DFT results

| compound | symmetry | case | theory | remark | volume [Å³ per atom] | experimental value |
|---|---|---|---|---|---|---|
| intermetallic Au₄CuAg₄ | I-42m, tetragonal | - | DFT (r2SCAN) | - | 18.1 | - |
| Sr₂NH | R-3m, rhombohedral | - | DFT (r2SCAN) | - | 19.8 | - |
| intermetallic RhGa₄ | P-42₁c, tetragonal | - | DFT-PBEsol | - | 16.0 | - |
| Pb₄Se₃Te | Cmmm, orthorhombic | - | GFN1-xTB (tight binding) | - | 27.0 | - |
| intermetallic RuGa₂Al | P4₂/mnm, tetragonal | - | DFT (r2SCAN) | - | 17.4 | - |
| Rb₃PaGe₂O₈ | P-3m1, trigonal | - | DFT (r2SCAN) | - | 18.0 | - |
| nickel silicide Ni₃Si | P6₃/mmc, hexagonal | - | DFT (r2SCAN) | - | 10.4 | - |
| platinum selenide Pt₄Se | P-42₁c, tetragonal | - | DFT-PBEsol | - | 15.8 | - |
| intermetallic La₂MgCo₂ | Immm, orthorhombic | - | DFT (r2SCAN) | - | 22.9 | - |
| mercury beryllium telluride Hg₂BeTe₃ | Cc, monoclinic | - | DFT (r2SCAN) | - | 30.4 | - |
| La₄InAlTiTa₄O₂₀ | P-1, triclinic | - | DFT (r2SCAN) | - | 15.1 | - |
| CrPd3Cu | C2/c | - | DFT (r2SCAN) | - | 14.2 | - |
| palladium germanide PdGe₃ | Pmmn, orthorhombic | - | DFT-PBEsol | - | 17.2 | - |
| intermetallic Y₂PdAg | P4/mmm, tetragonal | biaxially strained by +1% in the (110) plane | optB88-vdW | - | 23.0 | - |
| intermetallic ZrNi₂In₅ | I4/mmm, tetragonal | - | DFT (r2SCAN) | - | 18.7 | - |
| GaAl₄BN₆ | Cm, monoclinic | - | PET-MAD-S 1.6 (machine-learned potential) | - | 9.8 | - |
| indium niobium tungsten nitride InNbWN₄ | C2, monoclinic | - | DFT (r2SCAN) | - | 12.5 | - |
| intermetallic Ta₅Cr | C2/m, monoclinic | uniaxial strain ∥ [001]: -1% | DFT-PBEsol | - | 16.6 | - |
| sodium gold hydride Na₂AuH₅ | I4mm, tetragonal | - | DFT (r2SCAN) | - | 12.4 | - |
| CrAs | P63/mmc | - | DFT (r2SCAN) | - | 16.7 | CrAs (Pnma): volume 15.57 Å³/atom (diffraction) |
| Co3Pt2Cu | C2/m | -2.25% biaxial strain in the (001) plane | EAM (force field) | - | 12.0 | - |
| intermetallic Y₃RuRh₂ | P4/mmm, tetragonal | - | DFT (r2SCAN) | - | 19.8 | - |
| Ta2NbSi3C6 | P3m1 | - | hybrid DFT (HSE06) | - | 12.2 | - |
| intermetallic NpRh₃ | R-3m, rhombohedral | - | HISS | doubtful | 16.3 | NpRh3 (Pm-3m): volume 16.41 Å³/atom (diffraction) |